Compound & Symmetry & Case & Theory & Remark & Work function [eV] & lab value \\
\hline
(001) Ti5Sn2 surface & C2/m & - & DFT (PBEsol) & - & 3.31 & - \\
(11-20) corundum-type V2O3 surface & - & 9.5-Å-thick slab & r²SCAN+D3(BJ)-ATM & - & 4.08 & V2O3 (R-3c): work function 4.9 eV (average for clean surface) \\
(101) Rh2CoSn surface & I4/mmm & terminated by Rh over Co & r2SCAN meta-GGA & - & 4.61 & - \\
IrZn2Ge & - & (0001) film, about 8 Å thick (on the ordered crystal's own axes), with Cu for the outermost Zn & DFT (PBEsol) & - & 4.53 & - \\
CaLaSn2 & Amm2 & (110) surface & r2SCAN meta-GGA & - & 3.51 & - \\
TaCoP & Pnma & (100) surface, ending in Ta over Ta & r2SCAN meta-GGA & - & 4.24 & - \\
(10-12) BaCuSb surface & P6_3/mmc & terminated by CuSb over 2 Ba & r²SCAN+rVV10 & - & 3.10 & - \\
(001) HoZn2 surface & Imma & terminated by 2 Zn over Ho & r2SCAN meta-GGA & - & 4.13 & - \\
(110) MgSc2Ir surface & Fm-3m & 7.0-Å-thick slab & HSE06 hybrid DFT & - & 4.01 & - \\
(10-10) La6ZnSi2 surface & P-62m & - & r2SCAN meta-GGA & - & 2.44 & - \\
(301) sigma-phase Ta2Ir surface & - & - & r2SCAN meta-GGA & - & 3.95 & - \\
Y3N2 & C2/m & (131) surface & r²SCAN+rVV10 & - & 2.55 & - \\
(11-20) Ti4AlSiN2 surface & P-6m2 & 7.4-Å-thick slab & HSE06 hybrid DFT & - & 3.29 & - \\
BaPd8P2 & C2/m & (001) surface, 22.5 Å film & DFT (PBEsol) & - & 4.86 & - \\
(101) Nb2RhPt surface & I4/mmm & terminated by Nb over Pt & r2SCAN meta-GGA & - & 3.58 & - \\
(111) antiperovskite Sc3InC surface & Pm-3m & terminated by half a plane of C over Sc3In & r2SCAN meta-GGA & - & 4.31 & - \\
Nb3Ir & Pm-3n & (310) surface & r2SCAN meta-GGA & - & 4.06 & - \\
hcp Dy & P63/mmc & (0001) surface, ending in Dy over Dy & r2SCAN meta-GGA & - & 3.57 & Dy (P63/mmc): work function 3.25 eV (polycrystal, experimental value quoted from Rare Earth Metals and Alloys) \\
Ba2Cu2FeF12 & P-1 & (001) surface, ending in half a plane of F over half a plane of F and Cu & r2SCAN meta-GGA & - & 7.49 & - \\
(102) RbAu3In4 surface & P4/mmm & - & r2SCAN meta-GGA & - & 3.55 & - \\
TaGeTe4 & - & sheet & r2SCAN meta-GGA & - & 4.51 & - \\
(2-1-11) Ti6Cu8O3 surface & P-3 & - & r2SCAN meta-GGA & - & 3.92 & - \\
(311) NbIr3 surface & Pm-3m & 3.5-Å-thick slab & r2SCAN meta-GGA & - & 4.60 & - \\
AgTeI & C2/m & (010) surface, 6.3 Å film & HSE06 hybrid DFT & doubtful: a missing or small moment may come from starting with too little spin, or none & 5.68 & - \\
(001) Sr2RhCu2 surface & Immm & - & r2SCAN meta-GGA & - & 2.23 & - \\
(001) Mn3Pd7 surface & C2/m & terminated by Pd over Pd and Pd & r2SCAN meta-GGA & - & 4.59 & - \\
(110) Ba5GeBr5 surface & C2/m & - & r2SCAN meta-GGA & - & 2.23 & - \\
(011) Y3Mg2Ir2PdZn surface & Amm2 & terminated by half a plane of Mg over Ir & r2SCAN meta-GGA & - & 3.63 & - \\
(10-10) MgZrSb2 surface & P-3m1 & 10.6-Å-thick slab & DFT (PBEsol) & - & 4.72 & - \\
(100) LaRu2Al2B surface & P4/mmm & terminated by RuAl2 over LaRuB & r2SCAN meta-GGA & - & 4.52 & - \\
(100) Nd3CuGa3 surface & C2/m & - & r2SCAN meta-GGA & - & 2.39 & - \\
(010) YNiAl4 surface & Cmcm & terminated by 2 Al over Al & r2SCAN meta-GGA & - & 4.11 & - \\